DFT results

Q: What does r2SCAN+U give for NiPr2O4 [#139] (remark: 4f moments left out)?
A: The maximum local magnetic moment is 1.59 μB, the magnetization is 0.00 T and the energy gain of the FM state over the most stable alternative spin configuration is -147 meV per magnetic atom.

Q: What does DFT-r2SCAN give for Pd8Si2Te [#12]?
A: The elastic stiffness C44 is 70.2 GPa, the elastic stiffness C55 is 33.1 GPa, the elastic stiffness C66 is 75.0 GPa, the elastic stiffness C15 is -15.5 GPa, the elastic stiffness C25 is -0.3 GPa and the elastic stiffness C35 is -1.8 GPa.

Q: What does r2SCAN with HSE06 band edges give for Mg2Y on Cd2SeTe(001) (remark: this method failed its lab check)?
A: The electron Schottky barrier is -0.08 eV and the hole Schottky barrier is 1.17 eV.

Q: What does DFT-r2SCAN give for Sc2Te3 (scandium sesquitelluride) [#70] (pressure: 2 GPa)?
A: The V/N is 29.0 Å3/atom.
In the lab, Sc2Te3 (Fddd) at ambient pressure shows a volume of 29.41 Å³/atom (298 K, diffraction).